vdW-DF-cx gives AlCdAsSe [R3m] a calculated widest gap near the Fermi level of 1.195 eV and a calculated gap between filled and empty levels of 1.195 eV.
HSE06 gives selenium substituting for phosphorus (Se_P) in Al3N2P [I-4m2] (1 in 9) a calculated widest gap near the Fermi level of 0.707 eV and a calculated gap between filled and empty levels of 0.000 eV.
HSE06 predicts that Si substituting for O in NiO [R-3m] (1 in 32) has a calculated widest gap near the Fermi level of 1.707 eV, a calculated gap between filled and empty levels of 1.707 eV, a net spin moment of the cell of 0.000 μB and a largest spin moment on one atom of 1.706 μB. In the lab, undoped NiO (R-3m) shows a band gap of 3.5 eV (4 K, optical reflectivity).
HISS gives Zn4SSeTe2 [Pmm2] a calculated widest gap near the Fermi level of 2.224 eV and a calculated gap between filled and empty levels of 2.224 eV.
HSE06 gives a neutral aluminum-on-indium antisite defect (Al_In) in AlInScN3 [C2/c] (36-atom cell) a calculated widest gap near the Fermi level of 3.164 eV and a calculated gap between filled and empty levels of 3.164 eV.
HSE06 gives orthorhombic AlGdO3 a calculated widest gap near the Fermi level of 6.772 eV, a calculated gap between filled and empty levels of 6.772 eV and a largest spin moment on one atom of 6.934 μB. Experiment gives it an optical gap of 7.08 eV (host exciton energy) and an ordered moment of 6.1 μB (for Gd, below 0.83 of the Néel temperature, neutron diffraction).
RS-DDH predicts that copper substituting for cadmium (Cu_Cd) in ZrCdTlF7 [Cmcm] (1 in 4) has a calculated widest gap near the Fermi level of 6.205 eV, a calculated gap between filled and empty levels of 6.205 eV, a net spin moment of the cell of 1 μB and a largest spin moment on one atom of 0.888 μB.
PBEsol gives YKFr2Br6 [Fm-3m] a calculated widest gap near the Fermi level of 4.090 eV and a calculated gap between filled and empty levels of 4.090 eV.
DD-RSH-CAM predicts that a neutral interstitial oxygen atom (O_i) in TcCa2LiH6 [Fm-3m] (40-atom cell) has a calculated widest gap near the Fermi level of 3.896 eV and a calculated gap between filled and empty levels of 3.896 eV.
evGW0@r2SCAN predicts that HgCd5MgTe7 [P1] has a calculated widest gap near the Fermi level of 1.453 eV and a calculated gap between filled and empty levels of 1.453 eV.
PBEsol predicts that germanium substituting for boron (Ge_B) in CsBC4N4 [C2/c] (1 in 4) (remark: doubtful: the cell isn't fully relaxed) has a calculated widest gap near the Fermi level of 4.414 eV and a calculated gap between filled and empty levels of 0.373 eV.
r2SCAN predicts that phosphorus substituting for sulfur (P_S) in TiCu2Ag2S4 [I-42m] (1 in 16) has a calculated widest gap near the Fermi level of 1.396 eV and a calculated gap between filled and empty levels of 0.000 eV.
HSE06 gives a neutral S-on-Se antisite (site 3 of 4) in SnGe2SSe2 [P1] (36-atom cell) (remark: doubtful: the k-points may have missed a band edge, or a crossing of bands) a calculated widest gap near the Fermi level of 0.215 eV and a calculated gap between filled and empty levels of 0.215 eV.
GW (G0W0@HSE06) gives tungsten substituting for titanium (W_Ti) in LiNbO3-type TiMgO3 [R3c] (1 in 8) a calculated widest gap near the Fermi level of 3.411 eV. Experiment gives undoped TiMgO3 (geikielite, R-3) a band gap of 3.7 eV.
r2SCAN gives Zn substituting for B in KBH4 [P42/nmc] (1 in 8) a calculated widest gap near the Fermi level of 4.918 eV and a calculated gap between filled and empty levels of 0.000 eV.
BLYP predicts that BaNiO3 [P63mc] has a calculated widest gap near the Fermi level of 1.071 eV and a calculated gap between filled and empty levels of 1.071 eV.